rutile MgF2 [P4_2/mnm] by PBE+D3(BJ) => theoretical bandgap energy 7.00 eV [measured: band gap 12.0 eV]
SrCaGe [Pnma] by DFT-r2SCAN => ΔHf -0.73 eV per atom
GaAlN2 [P3m1] by DFT-HSE06 => theoretical direct gap Eg^dir 4.21 eV
Ti2O3(TeO3) [P2_1] by r2SCAN, of the electrons alone, at long wavelengths => refractive index anisotropy (Δn) 0.083, index of refraction 2.381
NbRu2Al [P4/mmm] by DFT-PBEsol => c13 155.0 GPa, c33 428.2 GPa, c44 108.3 GPa, polycrystalline Poisson's ratio ν (Hill average) 0.287, longitudinal sound speed in the polycrystalline material 6.551 km s⁻¹, transverse wave speed cT in a polycrystalline solid 3.579 km s⁻¹
2H-AgGaO2 [P6_3/mmc] by DFT-HSE06 => cell volume per atom 12.0 Å³/atom [measured: AgGaO2 (Pna21): volume 13.59 Å³/atom (293 K, diffraction)]
Li2MgNi3O6 [C2/m] by DFT-r2SCAN => ΔHf -1.72 eV per atom
orthorhombic VPO4 [Cmcm] by DFT-r2SCAN => ρ_calc 3.77 g/cm3, energy above the convex hull of competing phases -53 meV/atom, crystal binding energy relative to isolated atoms 5.79 eV per atom
Cs4ZnGe3Cl12 [R3m] by r2SCAN+rVV10 => cell volume per atom 29.4 Å³/atom
Sr2NH [R-3m] by PET-OMAD-S (machine-learned potential) => ΔHf -0.71 eV per atom
O1-CoO2, 2D form, 4 monolayers by r2SCAN+D3(BJ) (remark: doubtful) => energy of cleavage 0.38 J m-2
WS2 grown in a hydrogen ambient (10^0 bar, 1100 °C, anion share 0.35) with Nb at a doping level of 10^20.7 cm⁻³ by VASP (PBEsol with hybrid band edges) (remark: hydrogen from H2 or its compound with the anion, whichever gives it the lower chemical potential) => base-10 logarithm of the hole concentration per cm³ 20.70, acceptor ionization energy 0.186 eV, log₁₀(solubility/cm⁻³) 20.36, dopant supersaturation 0.341 eV
perovskite PrCoO3 [Pnma] by DFT-PBE => ρ_calc 7.33 g/cm3, energy above the convex hull of competing phases 6 meV/atom [measured: density 7.575 g/cm³ (perovskite, from unit-cell volume)]
Cu2B3PS4 [P1] by DFT-PBE => ρ_calc 3.83 g/cm3, energy above the convex hull of competing phases 94 meV/atom, crystal binding energy relative to isolated atoms 4.42 eV per atom
Ti2Co3Sn2 [R-3m] by DFT-r2SCAN => ΔHf -0.35 eV per atom
AlMoC2 [P-6m2] by DFT-PBEsol => density of states N(E) averaged over approximately EF ± 0.2 eV 0.234 states/eV per atom, average Fermi velocity 7.706 10⁵ m/s, shear modulus (VRH average) 91.20 GPa, E_Hill 241.9 GPa, unscreened plasma energy averaged over polarisation directions 5.817 eV, ħω_p,ab 5.140 eV
BaGdCuTe3 [Cmcm] by DFT-r2SCAN => ρ_calc 6.42 g/cm3, crystal binding energy relative to isolated atoms 4.26 eV per atom
CaH4CdO4 [P2/m], sheet, 1 layer by PBE+D3(BJ) => energy of cleavage 0.49 J m-2
BeCl2 [I-42d] by r2SCAN+U => ρ_calc 2.11 g/cm3 [measured: BeCl2 (phase not stated): density 1.9 g/cm³ (specific gravity)]
L12 TaRh3 [Pm-3m] by DFT-r2SCAN => net magnetic moment μ 0.00 Bohr magnetons per atom
FeCo2Ni3P3 [Amm2] by DFT-r2SCAN => net magnetic moment μ 0.14 Bohr magnetons per atom
Cs2AgI [R-3m] by DFT-PBE => ρ_calc 3.48 g/cm3, energy above the convex hull of competing phases 49 meV/atom, crystal binding energy relative to isolated atoms 2.05 eV per atom
NaVMoCl6 [R3] by r2SCAN+U (remark: the magnetic order is undecided) => max. atomic moment 2.50 μ_B, saturation magnetization 0.00 T, FM stabilisation energy against the most favourable competing order -0.4 meV per magnetic atom
KIO3 [I23] by DFT-r2SCAN => ρ_calc 4.00 g/cm3, energy above the convex hull of competing phases 8 meV/atom, crystal binding energy relative to isolated atoms 3.11 eV per atom [measured: KIO3 (P1): density 3930 kg/m³ (305 K)]